Computed values

With r2SCAN+rVV10, we obtain for InI2F [#194] a main component V_zz of the iodine EFG tensor of 86.06 10²¹ V/m², an EFG asymmetry parameter η at I of 0.00 and a highest ¹²⁷I nuclear quadrupole resonance (NQR) frequency of 429.5 MHz. Calculations on ScCoAl5 [#123] with DFT (PBEsol) yield a line resistivity at 8 nm linewidth and 300 K (square cross-section) of 20.9 micro-ohm cm. With DFT (r2SCAN), we obtain for ThPb3 [#221] a magnetic moment of 0.00 μ_B/atom. With PBE0@PBE, we obtain for K4SrSe2F2 [#123] (uniaxial strain ε = +2.4% along [001]) a calculated smallest direct gap of 2.984 eV. Calculations on MgMoPt [#216] with DFT (PBE) yield a calculated bandgap of 0.00 eV. With DFT (PBEsol), we obtain for C15 Laves phase TaV2 (at 6 gigapascals) an intrinsic resistivity at 300 K of 76.5 micro-ohm cm. With DFT (r2SCAN), we obtain for LiPb2 [#141] a volume of 26.6 A^3/atom. With r2SCAN+rVV10, we obtain for HgBr2 [#164] a ΔE_f of -0.52 eV/atom. Experimentally, HgBr2 (Cmc21) has a formation enthalpy of -40.5 kcal/mol (298 K). Calculations on Ba2PI [#166] with DFT (PBE) yield a volume of 41.0 A^3/atom. Calculations on CsNaMn2As2 [#129] with DFT (r2SCAN) yield a mass per unit volume of 4.59 g cm⁻³, an energy relative to the most stable decomposition products of 8 meV per atom and a cohesive energy of 2.99 eV/atom. With PBEsol+D3(BJ), we obtain for K3OI [#221] a volume of 27.3 A^3/atom. Experiment gives K3OI (Pm-3m) a volume of 29.49 Å³/atom (diffraction). With PBE+D3(BJ), we obtain for N substituting for S in 1T-NbS2 [P-3m1] (under +1% of biaxial strain in the (0001) plane, 1 in 18) a length of lattice vector a of 3.350 Å, a c of 5.711 Å, an average distance from the impurity site to the 3 nearest atoms of 2.016 Å and a relative change in mean atomic volume of 0.082 %. Calculations on K2NiCl6 [#225] with r2SCAN+rVV10 yield a volume of 23.5 A^3/atom. With revPBE+D3(BJ), we obtain for NaIn2 [Fd-3m] (remark: without LO-TO splitting) a highest-frequency Γ mode without LO–TO splitting of 198 cm⁻¹. With DFT (PBE), we obtain for LiAlO2 [P41212] a mass per unit volume of 2.55 g cm⁻³, an energy relative to the most stable decomposition products of -88 meV per atom and a cohesive energy of 5.54 eV/atom. When it is measured, the density is 2.615 g/cm³ (γ). With DFT (r2SCAN), we obtain for La2AuN [#194] a volume of 23.4 A^3/atom. Calculations on YGaN2 [#115] with DFT (PBE) yield a directionally averaged hole effective mass (harmonic mean) of 1.457 mₑ, a polycrystalline shear modulus in the Voigt-Reuss-Hill approximation of 35.26 GPa, a Hill-averaged Young's modulus of 96.72 GPa, a second-order elastic constant C11 of 210.0 GPa and a second-order elastic constant C12 of 60.18 GPa. With r2SCANh, we obtain for CsLiTeO3 [#160] a ΔE_f of -1.60 eV/atom. With hybrid DFT (HSE06), we obtain for Pt3BrCl5 [P21] a calculated lowest direct bandgap of 2.46 eV. With GW (G0W0@PBE), we obtain for zinc-blende GaAs (under +1.5% shear between [110] and [001]) a calculated smallest direct gap of 0.790 eV. In experiments on unstrained GaAs (F-43m), the band gap is 1.42 eV (300 K, bulk). With DFT (r2SCAN), we obtain for CoRhO4 [#43] a magnetic moment of 0.32 μ_B/atom. With DFT (PBEsol), we obtain for ScInGaN3 [#156] (biaxially strained by +0.75% in the (0001) plane) a Debye temperature from elastic constants of 570.5 K. With DFT (PBEsol), we obtain for CuAu-ordered GaAlN2 [#115] a linear birefringence (e-ray index minus o-ray index) of -0.006. Calculations on HfTi2VSe8 [#10] with DFT (PBEsol) yield a calculated bandgap of 0.00 eV.